Calculated properties

Compound  Symmetry  Case  experiment  Functional  Result
triclinic C14H16Cl2N2O6  P-1  under 1 GPa  -  r²SCAN+rVV10  theoretical smallest direct gap 1.618 eV
monoclinic Hg4CdZnSe2Te4  C2  -  -  DD-RSH-CAM  theoretical smallest direct gap 1.941 eV
InGaAl3P5  R3m  -  -  DD-RSH-CAM  theoretical smallest direct gap 2.315 eV
tetragonal AlInMgTe4  I-4  +1% strain applied along the [100] axis  -  PBE0-1/3  theoretical smallest direct gap 3.483 eV
tetragonal Zn2MgSe3  I-4m2  (001)-plane biaxial strain: -2%  -  GLLB-SC  theoretical smallest direct gap 2.985 eV
monoclinic C10H10I2N2Pd  C2/m  -  -  LDA  theoretical smallest direct gap 1.721 eV
monoclinic CH4As2Te  P21/c  -  -  rVV10  theoretical smallest direct gap 1.112 eV
orthorhombic PtNa2S2  Cmc21  (100) facet, film thickness 3.6 Å  -  HISS  theoretical smallest direct gap 2.330 eV
orthorhombic ScHOSe  Cmc21  -  -  HSE06+D3  theoretical smallest direct gap 3.480 eV; directionally averaged hole effective mass (harmonic mean) 0.732 m_e
stannite CdCu2GeSe4  I-42m  (001)-plane biaxial strain: -2%  unstrained CdCu2GeSe4 (α, stannite type, I-42m): band gap = 1.29 eV  HSE06  theoretical smallest direct gap 0.906 eV
β-KrF2  P42/mnm  under 3 GPa  -  r²SCAN+D3(BJ)  theoretical smallest direct gap 3.255 eV
triclinic C4H9NO2Se  P-1  under 1.5 GPa  -  WC  theoretical smallest direct gap 3.851 eV
hexagonal LaH3O3  P63/m  (0001) facet, film thickness 7.6 Å  -  HISS  theoretical smallest direct gap 6.501 eV
trigonal TiSi2C3  P3m1  under 10 GPa  -  r²SCAN0  theoretical smallest direct gap 2.912 eV
orthorhombic ZrGeO4  Cmmm  -  -  LDA  theoretical smallest direct gap 1.424 eV
monoclinic GeSH2  Cm  -  -  rVV10  theoretical smallest direct gap 2.538 eV
trigonal MgO  P3m1  -  MgO (rock salt, Fm-3m): band gap = 7.7 eV  DD-r²SCANH  theoretical smallest direct gap 7.255 eV
NaLi2AgI4  I-42m  -4.5% uniaxial strain along [110], other dimensions held  -  TPSSh  theoretical smallest direct gap 4.089 eV
CuInS2  Pna21  (010) surface, 11.6 Å film  bulk CuInS2 (I-42d): band gap = 1.5 eV (optical absorption and thermoreflectance)  HSE06  theoretical smallest direct gap 1.773 eV
2H delafossite AlCuO2  -  (10-10) facet, film thickness 7.4 Å  -  N12-SX  theoretical smallest direct gap 3.743 eV
cubic RhNbGe  F-43m  -  -  RS-DDH  theoretical smallest direct gap 1.272 eV
rhombohedral CdNaI3  R-3  -  -  RS-DDH  theoretical smallest direct gap 3.883 eV
Lu2Cl3I3  P-6  -  -  DD-RSH-CAM  theoretical smallest direct gap 4.019 eV
tetragonal IrCoV2Si2  P-4m2  lattice fixed to that of Nb2CoIrSi2  -  HSE06  theoretical smallest direct gap 1.469 eV
tetragonal AuKH3  I4/mmm  -  -  r²SCAN  theoretical smallest direct gap 1.973 eV
tetragonal GaAsS4  I-4  -  -  SCAN+rVV10  theoretical smallest direct gap 2.362 eV
orthorhombic CdMg3O4  Pmmm  +0.75% strain applied along the [100] axis  -  HSE06  theoretical smallest direct gap 4.405 eV; E(ε) − E(0) 0.464 meV per atom; σ_uniaxial (tensile > 0) 1.899 GPa
monoclinic In2Sc2P3F3  C2  +3% strain applied along the [010] axis  -  rSCAN  theoretical smallest direct gap 0.942 eV
monoclinic ZnHgCd2Te4  Cm  -  -  HSE06  theoretical smallest direct gap 1.127 eV
triclinic Ga3ZnAsTe4  P1  lattice fixed to that of ZnIn3AsTe4  -  PBEsol  theoretical smallest direct gap 0.493 eV
rhombohedral ZnScInO4  R3m  lattice fixed to that of InGaZnO4  -  HSE06  theoretical smallest direct gap 3.806 eV
Sb2TeSeS  C2/m  -  -  HSE06+D3(BJ)  theoretical smallest direct gap 0.247 eV